First-principles data

- PbTeF6 (Fdd2, No. 43): r2SCAN electronic permittivity 2.86, lowest optical vibration at Γ 23 cm⁻¹, highest vibration at Γ, with the longitudinal shift 637 cm⁻¹, mean frequency of the polar vibrations 47 cm⁻¹
- YNi12 (I4/mmm, No. 139): PBE net magnetic moment 0.43 μB per atom
- Cu3InGa2O6 (C2/m, No. 12): WC theoretical band gap 0.59 eV
- zinc tungstate (P2/c, No. 13): G0W0 with spin-orbit coupling theoretical band gap 4.49 eV
- BaAuSn3 (P4/nmm, No. 129): linear response in PBEsol electron-phonon coupling λ 0.40
- TiWB4 (P6/mmm, No. 191): r2SCAN density 8.88 g/cm³, energy above competing phases 123 meV/atom, cohesive energy 6.84 eV/atom, states at Fermi level 0.33 per eV per atom
- BaCl2 (P-62m), -3% uniaxial strain along [0001], other dimensions held: PBEsol static dielectric constant 9.6 [expt.: unstrained BaCl2 (Pnma): static permittivity = 11 (anhydrous)]
- rocksalt sodium fluoride (Fm-3m, No. 225): PBEsol static dielectric constant 5.1 [expt.: static permittivity = 5.05 (tabulated)]
- CaPtO3 (Cmcm): vdW-DF3-opt2 energy to give off O2 2.51 eV per molecule
- aluminum thiophosphate (P-42c, No. 112): r2SCAN density 2.01 g/cm³, energy above competing phases -28 meV/atom, cohesive energy 3.83 eV/atom
- ZrVGe (P4/nmm, No. 129): r2SCAN density 7.00 g/cm³, energy above competing phases -87 meV/atom, cohesive energy 5.50 eV/atom, states at Fermi level 0.43 per eV per atom
- Cu2Al3SbTe4 (I-4m2, No. 119): r2SCAN net magnetic moment 0.00 μB per atom